{"formula": "Mg0.3125Zn0.6875O/ZnO on GaN(0001)", "xc": "HSE06 with spin–orbit coupling", "remark": "this method failed a lab check: barrier for holes", "valence-band edge of Mg0.3125Zn0.6875O above that of ZnO [eV]": -0.243}
{"formula": "wurtsalt ZnZrN2", "sg": "P3m1", "case": "interstitial Zr, in equilibrium with the phases into which the crystal would decompose", "xc": "r²SCAN with HSE06 band edges", "remark": "further charges may be stable", "charge-state 0 formation energy (EF at the VB maximum) [eV]": 6.33, "charge-state -1 formation energy (EF at the VB maximum) [eV]": 8.82}
{"formula": "scandium chromium oxide (Sc3CrO6)", "sg": "R-3, no. 148", "xc": "r²SCAN+U", "K0 [GPa]": 191}
{"formula": "CuSe2/AlN(0001)", "xc": "r²SCAN with HSE06 band edges", "remark": "this method failed its lab check", "electron injection barrier [eV]": 2.66, "hole injection barrier [eV]": 2.95}
{"formula": "scandium carbide (ScC2)", "sg": "P6/mmm, no. 191", "case": "lattice fixed to that of ScB2", "xc": "LDA", "average DOS within approximately ±0.2 eV of the Fermi level [states/eV per atom]": 0.533, "⟨vF⟩ [10⁵ m/s]": 5.600}
{"formula": "Cs3Te2S", "sg": "P-62m", "xc": "r²SCAN+rVV10", "electron effective mass in the ab plane [m_0]": 3.6, "electron mass parallel to the c-axis [m_0]": 0.11}
{"formula": "barium gallium niobium oxide (BaGaNbO5)", "sg": "C2/c, no. 15", "case": "electrons", "xc": "HSE06 with spin–orbit coupling", "maximum PF/τ at 300 K [×10¹⁰ W/(m K² s)]": 13, "maximum PF/τ at 600 K [×10¹⁰ W/(m K² s)]": 31, "maximum PF/τ at 900 K [×10¹⁰ W/(m K² s)]": 49}
{"formula": "intermetallic YNi4Pd", "sg": "F-43m, no. 216", "xc": "r²SCAN", "lightness (L*)": 82, "CIELAB a* (+ red, − green)": 0.00, "CIELAB b*": 3, "chroma in the CIE L*a*b* colour space": 3}
{"formula": "intermetallic Lu2PdAg", "sg": "P4/mmm, no. 123", "xc": "PBEsol+DMFT", "largest paramagnetic-state d-shell local moment at long times [μB]": 0.020, "largest instantaneous d-shell moment m_inst [μB]": 0.767, "quasiparticle mass renormalisation": 1.004}
{"formula": "Ca3AlTi2Si3O14F", "sg": "P-1", "xc": "r²SCAN", "ΔE_hull [meV per atom]": 4, "cohesive energy per atom [eV per atom]": 6.44, "ρ_calc [g/cm³]": 3.50}
{"formula": "strontium zinc platinum oxide (Sr3ZnPtO6)", "sg": "R-3c, no. 167", "xc": "r²SCAN", "electric field gradient Vzz at Sr [×10²¹ V/m²]": 3.75, "strontium electric field gradient (EFG) asymmetry parameter": 0.15, "Sr quadrupolar coupling magnitude [MHz]": 27.7, "highest nuclear quadrupole resonance frequency of strontium [MHz]": 4.60, "electric field gradient Vzz at Zn [×10²¹ V/m²]": -3.72, "zinc electric field gradient (EFG) asymmetry parameter": 0.00}
{"formula": "intermetallic Pt5InAl4", "sg": "P4/mmm, no. 123", "xc": "PBEsol", "E_form [eV per atom]": -0.85}
{"formula": "Hf4InGaC2", "sg": "R-3m", "case": "1 + 1 superlattice", "xc": "HSE06", "average DOS within approximately ±0.4 eV of the Fermi level [states/eV per atom]": 0.219}
{"formula": "barium zirconium lead oxide (Ba3Zr2PbO9)", "sg": "P-3m1, no. 164", "case": "biaxially strained by -2.25% in the (0001) plane", "xc": "r²SCAN", "lattice strain Δd/d0 of the (0001) planes [%]": 1.775}
{"formula": "alpha-MgSO4", "case": "vacant oxygen site, Wyckoff position 8g (0.23, 0.46, 0.25)", "xc": "HSE06", "remark": "further charges may be stable", "(2+/1+) thermodynamic transition level above the valence band edge [eV]": 0.59, "(2+/1+) thermodynamic transition level below the conduction band edge [eV]": 7.20, "(1+/0) thermodynamic transition level above the valence band edge [eV]": 1.80, "(1+/0) thermodynamic transition level below the conduction band edge [eV]": 5.99}
{"formula": "NiAs-type PtSb", "xc": "PBEsol with spin–orbit coupling", "total e–ph coupling constant": 0.62, "partial λ of the lowest three phonon branches relative to λ_tot [%]": 55, "Tc [K]": 1.5, "superconducting Tc from anisotropic theory [K]": 1.8, "Tc^McMillan [K]": 1.7, "Allen-Dynes superconducting critical temperature [K]": 1.8, "experimental value": "superconducting temperature 2.1 K (B8_1)"}
{"formula": "mercury tantalum oxide (HgTaO3)", "sg": "P-4n2, no. 118", "xc": "r²SCAN", "K0 [GPa]": 132}
{"formula": "CaLa2S2F4", "sg": "I4/mmm, no. 139", "case": "holes", "xc": "HSE06 with spin–orbit coupling", "maximum PF/τ at 600 K [×10¹⁰ W/(m K² s)]": 20, "maximum PF/τ at 900 K [×10¹⁰ W/(m K² s)]": 44}
{"formula": "CH6N4O4", "sg": "P2_1/c, no. 14", "case": "at a pressure of 4 GPa", "xc": "PET-MAD-S 1.6+D3(BJ) (machine-learned potential)", "V/N [A^3/atom]": 7.5, "experimental value": "CH6N4O4 (P21/c) at ambient pressure: volume 9.09 Å³/atom (296 K, diffraction)"}
{"formula": "BaAg2MgV2O8", "sg": "P-3", "xc": "GW (G0W0 from r²SCAN)", "calculated minimum direct band gap [eV]": 4.96, "quasiparticle renormalization factor Z at the VBM": 0.75, "quasiparticle renormalization factor Z at the CBM": 0.82, "calculated energy gap including spin-orbit interaction [eV]": 4.53, "calculated min. direct gap (incl. SOC) [eV]": 4.91}
{"formula": "intermetallic IrCo3(11-20)", "sg": "P-6m2, no. 187", "case": "3.9 Å thick layer", "xc": "r²SCAN", "remark": "doubtful: it includes the strain energy of another functional's geometry", "surface energy [J/m^2]": 2.62}
{"formula": "Mg3Fe2O7", "sg": "Cmc21", "xc": "r²SCAN+U", "⟨q_Bader⟩(Mg) [e]": 1.76, "⟨q_Bader⟩(Fe) [e]": 1.95, "⟨q_Bader⟩(O) [e]": -1.31}
{"formula": "cesium titanium bromide (Cs3TiBr6)", "sg": "C2/c, no. 15", "xc": "r²SCAN+U+rVV10", "stiffness coefficient c11 [GPa]": 16.2, "stiffness coefficient c12 [GPa]": 8.4, "stiffness coefficient c13 [GPa]": 9.0, "stiffness coefficient c22 [GPa]": 27.2, "stiffness coefficient c23 [GPa]": 12.1, "stiffness coefficient c33 [GPa]": 19.8}
{"formula": "intermetallic HoCu4Al8", "sg": "I4/mmm, no. 139", "xc": "r²SCAN", "remark": "metallic, and in good metals electrons carry most of the heat", "Pugh's ductility index (B/G)": 1.57, "vl [km s⁻¹]": 6.24, "sound velocity vT (shear mode) [km s⁻¹]": 3.66, "mean sound speed [km s⁻¹]": 4.06, "θD [K]": 491, "κ_min [W m⁻¹ K⁻¹]": 1.2}
{"formula": "rubidium potassium oxide (RbK6O2)", "sg": "Ibam, no. 72", "xc": "r²SCAN+rVV10", "E_form [eV per atom]": -0.76}
{"formula": "Sr15Sn(CN2)16", "sg": "R3m, no. 160", "xc": "B3LYP", "calculated band gap [eV]": 4.28}
{"formula": "MgNb2Co3Bi3", "sg": "Cc", "xc": "r²SCAN", "effective mass mn* for electrons 7° away from [101] [m_0]": 1.2, "electron effective mass along b [m_0]": 1.2, "effective mass mn* for electrons 7° away from [10−1] [m_0]": 3.3}
{"formula": "strontium tin vanadium oxide (SrSnV2O8)", "sg": "P-3m1, no. 164", "xc": "r²SCAN", "electron effective mass [m_0]": 3.20}
{"formula": "Y2Ti4O11", "sg": "C2/c", "xc": "HSE06", "calculated minimum direct band gap [eV]": 4.88, "calculated energy gap including spin-orbit interaction [eV]": 4.88}
{"formula": "Ba(BF4)F", "sg": "Amm2, no. 38", "xc": "r²SCAN shifted to the HSE06 gap", "static refractive index n(0)": 1.45, "ε∞": 2.11, "refractive index at 589 nm": 1.46, "zero-frequency electronic birefringence Δn(0)": 0.018, "birefringence Δn at 589 nm": 0.019, "Vd": 110}
{"formula": "Ba3Ca2Si2N6", "sg": "C2/c", "case": "interstitial H", "xc": "r²SCAN with HSE06 band edges", "remark": "further charges may be stable", "(1+/1-) thermodynamic transition level above the valence band edge [eV]": 1.48, "(1+/1-) thermodynamic transition level below the conduction band edge [eV]": 1.15}
{"formula": "Fe5Ni6Zn", "sg": "Immm", "xc": "r²SCAN", "K0 [GPa]": 187}